Simulation summary

## cesium barium bromide (CsBaBr<sub>3</sub>) in No. 140
GGA-PBEsol results
formation energy: -2.2 eV per atom

## Pd-Au-Ni-Sn compound PdAuNiSn<sub>2</sub> in No. 156
r²SCAN results
formation energy: -0.2 eV per atom

## cadmium aluminum bismuth telluride (CdAlBiTe) in No. 25
r²SCAN results
formation energy: -0.2 eV per atom

## cesium mercury phosphide (Cs<sub>4</sub>HgP<sub>2</sub>) in No. 166
DFT-LDA results
formation energy: -0.4 eV per atom

## copper silver fluoride (CuAgF<sub>2</sub>) in No. 51
r²SCAN results
formation energy: -1.0 eV per atom

## Ge<sub>2</sub>K<sub>2</sub>Mg<sub>2</sub>O<sub>7</sub> in No. 162
r²SCAN results
formation energy: -2.3 eV per atom

## SnS in P63/mmc
GGA-PBEsol results
formation energy: -0.4 eV per atom
observed: SnS (Pnma): formation enthalpy -100 kJ/mol (298 K)

## La-Au-Sn compound LaAuSn in No. 194
HSE results
remark: doubtful: it includes the strain energy of another functional's geometry
formation energy: -0.9 eV per atom

## Ti-Mn-Rh compound Ti<sub>3</sub>Mn<sub>2</sub>Rh in No. 123
r²SCAN results
formation energy: -0.4 eV per atom

## tetragonal double perovskite strontium zinc tungstate
HSE results
formation energy: -2.5 eV per atom

## OSiZn<sub>3</sub> in No. 74
N12 results
remark: doubtful: it includes the strain energy of another functional's geometry
formation energy: -0.2 eV per atom

## scandium plutonium chloride (ScPu<sub>2</sub>Cl<sub>6</sub>) in No. 12
r²SCAN+rVV10 results
formation energy: -2.2 eV per atom

## rubidium platinum germanide (Rb<sub>2</sub>Pt<sub>2</sub>Ge) in No. 166
optB86b-vdW results
formation energy: -0.2 eV per atom

## Br<sub>3</sub>Cl<sub>4</sub>Pu<sub>3</sub> in No. 220
r²SCAN+rVV10 results
formation energy: -2.3 eV per atom

## zirconium indium nitride (Zr<sub>3</sub>InN) in No. 47
r²SCAN results
formation energy: -1.0 eV per atom

## wurtzite gallium(III) nitride in No. 186
PET-MAD (a learned potential that was trained on r²SCAN), at its own relaxed structure and not DFT's results
formation energy: -0.6 eV per atom
observed: formation enthalpy -160 kJ/mol (298 K, thermochemical tables)

## sodium antimonide (NaSb) in No. 14
r²SCAN, corrected for spin-orbit coupling results
formation energy: -0.5 eV per atom
observed: formation enthalpy -15.8 kcal/mol (monoclinic, 298 K)

## thorium tin oxide (Th<sub>10</sub>Sn<sub>3</sub>O<sub>26</sub>) in No. 13
HSE results
formation energy: -3.5 eV per atom

## Ca12MgAg5 in Immm
r²SCAN results
formation energy: -0.2 eV per atom

## monoclinic Tl2CeCu2S4 in C2/m, No. 12
r²SCAN results
formation energy: -1.0 eV per atom

## ordered ZrNbSn<sub>0.5</sub>Ge<sub>0.5</sub> in No. 63
HSE results
formation energy: -0.6 eV per atom

## C<sub>28</sub>H<sub>18</sub>N<sub>4</sub>O<sub>4</sub>S<sub>4</sub> in No. 2
r²SCAN+rVV10 results
formation energy: 0.0 eV per atom

## AtHNa<sub>2</sub> in No. 129
r²SCAN results
formation energy: -0.8 eV per atom

## B<sub>2</sub>BeS<sub>4</sub> in No. 82
r²SCAN results
formation energy: -0.7 eV per atom

## Ruddlesden-Popper Sr2HfO4 in I4/mmm
r²SCAN results
formation energy: -3.4 eV per atom

## Pd6BAs2 in P21/c
r²SCAN results
formation energy: -0.3 eV per atom

## Ca-La-Pd-Au compound CaLaPdAu in No. 216
GGA-PBEsol results
formation energy: -0.7 eV per atom

## CdHfZn4 in P6/mmm
r²SCAN results
formation energy: -0.2 eV per atom

## ordered Sb<sub>2</sub>Se<sub>0.5</sub>Te<sub>2.5</sub> in No. 10
vdW-DF-C09 results
formation energy: -0.2 eV per atom

## SSeTeZn<sub>3</sub> in No. 44
r²SCAN results
formation energy: -0.8 eV per atom

## rhodium tin antimonide (Rh<sub>4</sub>SnSb<sub>3</sub>) in No. 6
r²SCAN results
formation energy: -0.5 eV per atom

## YMo<sub>0.5</sub>Mn<sub>0.5</sub>B<sub>4</sub> in No. 55, disordered solid solution
r²SCAN results
formation energy: -0.6 eV per atom